First-principles data

* Ba3Y4O9 (#146): HSE calculated direct gap E_g^dir 5.18 eV, crystallographic density D_x 5.59 g cm⁻³, formation energy ΔE_cp relative to the most competing phases 7 meV atom⁻¹ [measured: band gap = 5.59 eV (powder, diffuse reflectance)]
* arsenopyrite-type rhodium diphosphide: HSE calculated direct gap E_g^dir 1.15 eV, calculated energy gap including spin-orbit interaction 0.82 eV [measured: optical gap = 1.0 eV (powder, 298 K, approximate, diffuse reflectance)]
* Cs3NaAg2F9 (P-3m1): HSE calculated direct gap E_g^dir 1.08 eV
* Ta4Ni5Sn5 (#82): HSE calculated direct gap E_g^dir 0.97 eV, calculated energy gap including spin-orbit interaction 0.61 eV, calculated lowest direct bandgap including spin-orbit interaction 0.94 eV